DFT results

Calculations on Li2NiW2O8 (space group P-1) (at 600 K) with r2SCAN+U yield a phononic part of the thermal conductivity of 2.9 W m-1 K-1, a κ<sub>L</sub> (isotopically pure) of 3.0 W m-1 K-1, a lattice thermal conductivity κ<sub>L</sub> for 100 nm grains of 2.5 W m-1 K-1, a lattice heat diffusivity of 0.81 mm²/s, a constant-volume volumetric heat capacity ρc_v of 3.66 MJ/(m³ K) and an anharmonic phonon linewidth as a percentage of phonon frequency (weighted by heat capacity) of 4.8.
Calculations on orthorhombic ZnVAlO<sub>4</sub> (space group No. 74) (FM state) with r²SCAN yield a cell volume per atom of 10.1 Å^3/atom.
With r²SCAN, we obtain for tetragonal Zr<sub>4</sub>Ta<sub>3</sub> (space group No. 139) a lightness in the CIE L*a*b* color space of 77, a CIELAB a* of 6, a CIE b* of 8 and a chroma (C*<sub>ab</sub>) of 10.
Calculations on EuCuSF (space group P4/nmm) with r²SCAN yield a bulk modulus B<sub>0</sub> of 77 GPa.
With r2SCAN + SOC, we obtain for triclinic C<sub>20</sub>H<sub>36</sub>N<sub>6</sub>NiS<sub>2</sub> (space group No. 2) a SOC-induced valence-band spin splitting of 0.00 meV, a spin-splitting parameter α of the valence band of 0.00 eV Å, a conduction band spin-splitting energy of 0.00 meV and a spin-splitting strength α in the conduction band of 0.00 eV Å.
Calculations on Cu2SnS3 (space group Cc) with r²SCAN yield a theoretical density of 4.74 g/cm³, a signed distance to the hull of all other phases (positive above) of 19 meV/atom, an energy of cohesion of 3.74 eV per atom and a density of states at the Fermi energy of 0.01 per eV per atom. Experimentally, it has a density of 4.708 g/cm³ (monoclinic, single crystal, X-ray density).
With r²SCAN, we obtain for a self-localized hole in monoclinic Ba(N<sub>3</sub>)<sub>2</sub> (space group No. 11) an energy gain upon self-trapping of 0.73 eV, a level energy relative to the VBM (E − E<sub>VBM</sub>) of 1.95 eV, a lattice deformation energy of 1.22 eV and an activation energy for hopping of 0.11 eV.
Calculations on trigonal Mg<sub>2</sub>ZnP<sub>2</sub> (space group No. 156) with r²SCAN yield a longitudinal piezoelectric e constant maximised over direction of 2.10 C m⁻², a longitudinal piezoelectric d constant maximised over direction of 24.8 pC/N, a highest shear-mode piezoelectric charge coefficient of 31.7 pC/N, a hydrostatic charge coefficient d<sub>h</sub> (absolute value) of 9.6 pC/N, a maximum longitudinal piezoelectric voltage coefficient of 85.2 mV m/N and a highest electromechanical coupling constant K² (thickness mode) of 15.1 %.
With r2SCAN+U, we obtain for monoclinic K<sub>2</sub>SrUCl<sub>8</sub> (space group No. 10) an electron density-of-states effective mass of 14 m₀, an effective density of states in the conduction band at 300 K of 1.3e+21 cm^-3, a gap to the next-higher conduction band in the same spin channel of 0.00 eV, an energy of the opposite-spin conduction band minimum above the CBM of 0.92 eV, a hole DOS effective mass of 12 m₀ and an effective valence band density of states (300 K) of 1e+21 cm^-3.
With r²SCAN, we obtain for monoclinic NaYP4O12 (space group P21/c) an occupation n_4d per Y atom of 1.1, a band center ε_4d − E<sub>VBM</sub> of occupied Y states of -3.46 eV, an occupation n_3p per P atom of 1.1, a band center ε_3p − E<sub>VBM</sub> of occupied P states of -5.56 eV, an occupation n_2p per O atom of 5.0 and a band center ε_2p − E<sub>VBM</sub> of occupied O states of -2.70 eV.
With r²SCAN, we obtain for NiBe3O (space group P-4m2) a theoretical density of 4.18 g/cm³, a signed distance to the hull of all other phases (positive above) of 270 meV/atom, an energy of cohesion of 4.91 eV per atom and a density of states at the Fermi energy of 0.20 per eV per atom.
Calculations on Y2ScGa (space group P4/mmm) with r²SCAN yield a V<sub>zz</sub> at the Ga nucleus of -4.13 ×10²¹ V/m², an EFG asymmetry parameter η at the Ga site of 0.00, a magnitude of the Ga quadrupole coupling constant of 17.1 MHz and a Ga NQR frequency ν<sub>NQR</sub> (highest line) of 8.54 MHz.
With r2SCAN+U, we obtain for trigonal BaCrSbO<sub>6</sub> (space group No. 149) an E(VB) − E(VB−1) in the spin channel of the valence-band maximum of 0.49 eV.
Calculations on BaCa3Te4 (space group P63/mmc) with r2SCAN+rVV10 yield a cell volume per atom of 34.5 Å^3/atom.
Calculations on a (11-20)-oriented rhombohedral Mg<sub>4</sub>PtSi<sub>2</sub> surface (space group No. 166) (11.0-Å-thick slab) with HSE yield a workfunction of 4.01 eV.
With r²SCAN, we obtain for tetragonal CaO (space group No. 123) a calculated smallest direct gap of 3.17 eV. Experimentally, CaO (Fm-3m) has a smallest direct gap of 7.08 eV (assigned to Γ though others put the least direct gap at X, at an unstated temperature).
Calculations on tetragonal Ba<sub>2</sub>LaPt<sub>4</sub>Sn<sub>3</sub> (space group No. 115) with r²SCAN yield a magnitude of the La quadrupole coupling constant of 104 MHz and a La NQR frequency ν<sub>NQR</sub> (highest line) of 22.3 MHz.
Calculations on the P-6m2 InSe(0001)/Cmcm Al<sub>2</sub>TiO<sub>5</sub>(010) interface with r2SCAN+rVV10 yield an interface separation energy of 0.298 J/m², a closest atomic contact across the interface of 3.10 angstrom and an interfacial dipole shift of 0.0366 eV.
With r²SCAN, we obtain for orthorhombic LaNi<sub>2</sub>Zn<sub>5</sub> (space group No. 71) a (ρλ)_max (worst transport axis) of 15.8 ×10⁻¹⁶ Ω m².
With r2SCAN+rVV10, we obtain for orthorhombic Au<sub>3</sub>Sn<sub>2</sub>Bi<sub>3</sub> (space group No. 63) a plasma frequency of 4.70 eV, a root-mean-square Fermi velocity of 7.38 ×10⁵ m/s, a ρ<sub>0</sub> × λ of 17.6 ×10⁻¹⁶ Ω m², a plasma frequency along the direction where it is lowest of 3.51 eV, a maximum plasma frequency of 5.49 eV and a resistivity–mean free path product along the best axis of 13.6 ×10⁻¹⁶ Ω m².
Calculations on tetragonal ZrMnPt<sub>2</sub> (space group No. 119) with PET-OMat-S (machine-learned potential) yield a formation energy of -0.77 eV per atom.
Calculations on a complex of a F atom occupying an O lattice site and a Si atom occupying an Y lattice site in cubic Y<sub>2</sub>O<sub>3</sub> with HSE yield an E(+2/+3) - E<sub>VBM</sub> of 0.47 eV, an E<sub>CBM</sub> - E(+2/+3) of 5.19 eV, an E(0/+2) - E<sub>VBM</sub> of 4.29 eV, an E<sub>CBM</sub> - E(0/+2) of 1.37 eV, an E(-1/0) - E<sub>VBM</sub> of 5.03 eV and an E<sub>CBM</sub> - E(-1/0) of 0.63 eV.
Calculations on Zn3BeO4 (space group Pmn21) with r²SCAN yield an average atomic basin volume of zinc from Bader analysis of 10.1 Å^3, an average atomic basin volume of beryllium from Bader analysis of 1.4 Å^3 and an average atomic basin volume of oxygen from Bader analysis of 12.7 Å^3.
Calculations on monoclinic RbGaH<sub>2</sub>AsO<sub>4</sub>F<sub>3</sub> (space group No. 15) with r²SCAN yield a square root of the a-axis mean-square displacement of H at 298 K of 0.149 angstrom, an rms displacement u<sub>rms</sub> of H along [010] at T = 298 K of 0.192 angstrom, a square root of the c-axis mean-square displacement (MSD) of H at 298 K of 0.215 angstrom, a square root of the a-axis mean-square displacement of As at 298 K of 0.095 angstrom, an rms displacement u<sub>rms</sub> of As along [010] at T = 298 K of 0.112 angstrom and a square root of the c-axis mean-square displacement (MSD) of As at 298 K of 0.112 angstrom.